Calculated properties

When a random solid solution of (GdxHo1−x)2Ti2O7 (x = 0.75) (No. 227) is calculated with DFT-HSE06 (remark: The cell didn't keep the structure that is given, since the atoms of one kind of site moved 0.09 Å together, so its values are those of a distorted form; 4f levels left out), the computed energy band gap is 4.5 eV.
We ran HSEsol on BaMgAl3 (No. 22) and found that its computed energy band gap is 0.0 eV.
When Sc2Zn (I4/mmm) is calculated with TPSS, the computed energy band gap is 0.0 eV.
We ran DFT-HSE06 on Tl3Mn2PaSe6 (No. 12) and found that its computed energy band gap is 1.7 eV.
We ran DFT-HSE06 on La3AcCu2O8 (No. 99) and found that its computed energy band gap is 2.1 eV.
When Nb3Cu2Tl2 (No. 123) is calculated with r²SCAN+U, the computed energy band gap is 0.0 eV.
We ran DFT-HSE06 on BaSrCdLaTe4 (No. 74) (Imma order with 50% unlike pairs) and found that its computed energy band gap is 0.0 eV.
We ran DFT-r2SCAN on CoRh2InB (No. 123) and found that its computed energy band gap is 0.0 eV.
We ran DFT-HSE06 on triclinic Rb2Cr2O7 (P-1) and found that its computed energy band gap is 4.3 eV.
When double perovskite barium lutetium tantalate is calculated with RS-DDH, the computed energy band gap is 5.7 eV.
When Cu2GeTe3 (P31m) is calculated with DFT-HSE06, the computed energy band gap is 0.0 eV.
When CsRbH2Cl4 (No. 97) (at 1.5 GPa) is calculated with DD-PBE0, the computed energy band gap is 8.7 eV.
When SrLa2SnO6 (No. 148) is calculated with DFT-HSE06, the computed energy band gap is 5.3 eV.
We ran DFT-r2SCAN on Y7Au2Se2 (No. 44) and found that its computed energy band gap is 0.0 eV.
We ran mBEEF on the MgZn3O4(100) surface (No. 139) (10.6 Å film) and found that its computed energy band gap is 1.7 eV. Experiment gives MgZn3O4 (alloy, P63mc) a band gap of 3.83 eV (film, optical absorption).
We ran DFT-HSE06 on a sheet of TaMoS2Se2 and found that its computed energy band gap is 0.0 eV.
When Pd5Cu (No. 123) is calculated with r²SCAN+SOC, the computed energy band gap is 0.0 eV.
We ran DFT-HSE06 on TlAcMn2O6 (No. 44) and found that its computed energy band gap is 0.0 eV.
When 2H-tungsten diselenide (+3% biaxial strain in the (0001) plane) is calculated with evGW@r²SCAN, the computed energy band gap is 1.2 eV. Experiment gives unstrained WSe2 (2H, P63/mmc) a band gap of 1.2 eV (bulk, indirect).
We ran GW (G0W0 from r²SCAN) on CuPt-ordered In2AsP (No. 160) and found that its computed energy band gap is 0.8 eV.
When Na2MgCrF7 (No. 74) is calculated with DFT-HSE06, the computed energy band gap is 5.9 eV.
We ran r²SCAN+U on MnCr3(PO4)4 (No. 6) and found that its computed energy band gap is 1.3 eV.
We ran vdW-DF-C09 on AgBO2 (C2/m) and found that its computed energy band gap is 1.7 eV.
We ran DFT-r2SCAN on Sc2Ru3In (No. 65) and found that its computed energy band gap is 0.0 eV.
When a (10-10) slab of silver fluoride (AgF) (No. 194) (5.3 Å film) is calculated with DFT-r2SCAN (remark: doubtful: the cell's symmetry or starting geometry may have kept it from a lower structure), the computed energy band gap is 0.2 eV. When bulk AgF (rocksalt, Fm-3m) is measured, the band gap is 2.8 eV (indirect).
When Rb2GdThO3N (No. 6) is calculated with r²SCAN+rVV10, the computed energy band gap is 2.3 eV.
We ran DFT-r2SCAN on MgHgSi2P4 (No. 82) and found that its computed energy band gap is 1.8 eV.
When RuI2Br (Amm2) is calculated with r²SCAN+rVV10, the computed energy band gap is 0.0 eV.
When K2PdTeSe (No. 44) is calculated with DFT-HSE06, the computed energy band gap is 1.3 eV.
We ran SCAN0 on KNaGe2H6 (No. 6) and found that its computed energy band gap is 3.8 eV.
We ran DFT-HSE06 on Cr14VS20 (No. 12) and found that its computed energy band gap is 0.0 eV.
We ran HSE06+D3 on HgGa2Se2 (No. 194) and found that its computed energy band gap is 0.2 eV.